| formula | space group | case | functional | remark | result | experimental value |
|---|---|---|---|---|---|---|
| O6 Sc1 Te1 Y1 | No. 163 | at 300 K | r2SCAN | - | lattice thermal conductivity κL in the a direction 10 W m-1 K-1; lattice contribution to the b-axis thermal conductivity 10 W m-1 K-1; κph ∥ c 7.8 W m-1 K-1 | - |
| orthorhombic SiS2 | No. 72 | at 600 K | r2SCAN+rVV10 | - | κph ∥ c 16 W m-1 K-1 | - |
| La1 N2 P1 | No. 15 | at 300 K | r2SCAN | - | lattice thermal conductivity κL in the a direction 5.2 W m-1 K-1; lattice contribution to the b-axis thermal conductivity 4.2 W m-1 K-1; κph ∥ c 6.0 W m-1 K-1 | - |
| Ba2 O7 V2 | No. 2 | at 300 K | r2SCAN | - | lattice thermal conductivity κL in the a direction 1.1 W m-1 K-1; lattice contribution to the b-axis thermal conductivity 1.0 W m-1 K-1; κph ∥ c 1.2 W m-1 K-1 | - |
| Ga2 Ru1 | No. 70 | at 300 K | r2SCAN | - | lattice thermal conductivity κL in the a direction 6.3 W m-1 K-1; lattice contribution to the b-axis thermal conductivity 6.0 W m-1 K-1; κph ∥ c 10 W m-1 K-1 | thermal conductivity = 7 W/(m K) (polycrystal, 95% dense, 295 K, laser flash) |
| ZnFeRhO4 | Imma | at 300 K | r2SCAN+U | - | lattice thermal conductivity κL in the a direction 24 W m-1 K-1; lattice contribution to the b-axis thermal conductivity 29 W m-1 K-1; κph ∥ c 22 W m-1 K-1 | - |
| Cu1 Ga1 Se4 Si1 | No. 82 | at 600 K | r2SCAN | - | lattice thermal conductivity κL in the a direction 2.9 W m-1 K-1; lattice contribution to the b-axis thermal conductivity 2.9 W m-1 K-1; κph ∥ c 4.1 W m-1 K-1 | - |
| ilmenite-type CdGeO3 | - | at 300 K | r2SCAN | - | lattice thermal conductivity κL in the a direction 9.6 W m-1 K-1; lattice contribution to the b-axis thermal conductivity 9.6 W m-1 K-1; κph ∥ c 7.4 W m-1 K-1 | - |
| PtRhF6 | P-1 | at 600 K | r2SCAN | - | lattice thermal conductivity κL in the a direction 5.2 W m-1 K-1; lattice contribution to the b-axis thermal conductivity 4.3 W m-1 K-1; κph ∥ c 6.4 W m-1 K-1 | - |
| Ce4 O4 S3 | No. 55 | at 600 K | r2SCAN | - | lattice component of thermal conductivity (κl) 1.1 W m-1 K-1; isotope-pure lattice thermal conductivity (LTC) 1.1 W m-1 K-1; κph with boundary scattering for 100 nm grains 0.98 W m-1 K-1; lattice component of thermal diffusivity 0.49 mm²/s; volumetric heat capacity at constant volume 2.21 MJ/(m³ K); heat-capacity-weighted relative anharmonic linewidth (% of phonon frequency) 7.0 | - |
| post-perovskite NaZnF3 | No. 63 | at 300 K | r2SCAN | - | lattice thermal conductivity κL in the a direction 3.7 W m-1 K-1; lattice contribution to the b-axis thermal conductivity 1.7 W m-1 K-1; κph ∥ c 3.0 W m-1 K-1 | - |
| Dy2 Mn1 Ni1 O6 | No. 14 | at 600 K | r2SCAN+U | - | lattice component of thermal conductivity (κl) 3.6 W m-1 K-1; isotope-pure lattice thermal conductivity (LTC) 3.6 W m-1 K-1; κph with boundary scattering for 100 nm grains 2.7 W m-1 K-1; lattice component of thermal diffusivity 1.0 mm²/s; volumetric heat capacity at constant volume 3.57 MJ/(m³ K); heat-capacity-weighted relative anharmonic linewidth (% of phonon frequency) 3.7 | - |
| tetragonal Ta5Si3 | - | at 600 K | r2SCAN | metallic, and in good metals electrons carry most of the heat; by r2SCAN, their part is 9.9 W/(m K) at 300 K; the lattice part leaves out scattering by electrons, so may be too high | lattice thermal conductivity κL in the a direction 6.0 W m-1 K-1; lattice contribution to the b-axis thermal conductivity 6.0 W m-1 K-1; κph ∥ c 5.5 W m-1 K-1 | - |
| Ca3 Fe1 O6 Rh1 | No. 167 | at 600 K | r2SCAN+U | - | lattice component of thermal conductivity (κl) 2.5 W m-1 K-1; isotope-pure lattice thermal conductivity (LTC) 2.6 W m-1 K-1; κph with boundary scattering for 100 nm grains 2.4 W m-1 K-1; lattice component of thermal diffusivity 0.77 mm²/s; volumetric heat capacity at constant volume 3.30 MJ/(m³ K); heat-capacity-weighted relative anharmonic linewidth (% of phonon frequency) 6.9 | - |
| Ag1 Se3 Sr1 Y1 | No. 11 | at 600 K | r2SCAN+rVV10 | - | lattice thermal conductivity κL in the a direction 0.72 W m-1 K-1; lattice contribution to the b-axis thermal conductivity 1.1 W m-1 K-1; κph ∥ c 0.63 W m-1 K-1 | - |
| S2 Sc2 Se1 | No. 71 | at 600 K | r2SCAN | - | lattice thermal conductivity κL in the a direction 5.7 W m-1 K-1; lattice contribution to the b-axis thermal conductivity 4.5 W m-1 K-1; κph ∥ c 3.4 W m-1 K-1 | - |